LuCo$_{5}$P$_{3}$ [Pnma]
functional: DFT-r2SCAN
spontaneous magnetization: 0.11 T
spin polarization of the density of states at the Fermi level: 5 %

KFeUS$_{3}$ [Cmcm]
functional: DFT-r2SCAN
spontaneous magnetization: 0.081 T
spin polarization of the density of states at the Fermi level: -100 %

Y$_{5}$Ir$_{2}$Sn [I4/mcm]
functional: DFT-r2SCAN
spontaneous magnetization: 0.024 T
spin polarization of the density of states at the Fermi level: 7 %

VCrNiPt [Pmmm]
functional: DFT-r2SCAN
spontaneous magnetization: 0.33 T
spin polarization of the density of states at the Fermi level: 3 %

LiEu$_{2}$H$_{4}$ [I4/mmm]
functional: DFT-r2SCAN
spontaneous magnetization: 1.99 T
spin polarization of the density of states at the Fermi level: 100 %

CuTa$_{2}$(P$_{2}$O$_{7}$)$_{3}$ [P2$_{1}$/c]
functional: DFT-r2SCAN
spontaneous magnetization: 0.030 T

AgCuNpCl$_{6}$ [P$\bar{3}$1c]
functional: r2SCAN+U+rVV10
spontaneous magnetization: 0.16 T

NaCa$_{2}$VF$_{8}$ [Cmmm]
functional: r2SCAN+U
spontaneous magnetization: 0.13 T

ULi2Cs3Br9 [#164]
functional: r2SCAN+U
spontaneous magnetization: 0.044 T

Sr$_{2}$Ir$_{2}$Zn [Immm]
functional: DFT-r2SCAN
spontaneous magnetization: 0.074 T
spin polarization of the density of states at the Fermi level: -2 %

orthorhombic bismuth manganite
functional: r2SCAN+U
spontaneous magnetization: 0.77 T
lab value: BiMnO3 (monoclinic distorted perovskite, C2/c): saturation moment per atom = 0.72 μB (ceramic, 5 K, magnetometry)

NaNpO$_{3}$ [Cc]
functional: DFT-r2SCAN
spontaneous magnetization: 0.33 T

Fr$_{2}$AmO$_{2}$F$_{4}$ [C2/m]
functional: DFT-r2SCAN
spontaneous magnetization: 0.18 T

Ca$_{2}$TiVO$_{6}$ [P2$_{1}$/c]
functional: r2SCAN+U
spontaneous magnetization: 0.11 T

RbUPuO$_{6}$ [C2/m]
functional: DFT-r2SCAN
spontaneous magnetization: 0.20 T

CaTaNb$_{2}$O$_{8}$ [Cmmm]
functional: DFT-r2SCAN
spontaneous magnetization: 0.078 T
spin polarization of the density of states at the Fermi level: 100 %